Formula & Space group & Functional & Remark & Enthalpy of formation [eV/atom] & expt. \\
\hline
L12 Pt$_{3}$In & - & PBEsol & - & -0.37 & - \\
KNbO3 & R-3 & r2SCAN & - & -2.75 & KNbO3 (orthorhombic perovskite, Amm2): formation enthalpy = -1336 kJ/mol, or -2.769 eV/atom (powder, 298 K, oxide melt solution calorimetry with thermochemical cycle) \\
NaIn$_{2}$ & P6$_{3}$/mmc & LDA & - & -0.16 & - \\
Nb$_{2}$AsP & Imm2 & WC & doubtful: it includes the strain energy of another functional's geometry & -0.89 & - \\